DFT results

compound & symmetry & functional & result & experiment \\
\hline
CoB & Pnma & HSE & volume 7.4 Å³ per atom & volume 7.86 Å³/atom (diffraction) \\
SnIn2Cu2Sb & P-4m2 & r²SCAN & energy of formation 0.02 eV per atom & - \\
Cr3CdS4 (0 1 0) & Pmn21 & r²SCAN & surface energy 0.26 J/m² & - \\
Pt3RhY4 & Pmm2 & r²SCAN & states at the Fermi level 0.70 per eV per atom & - \\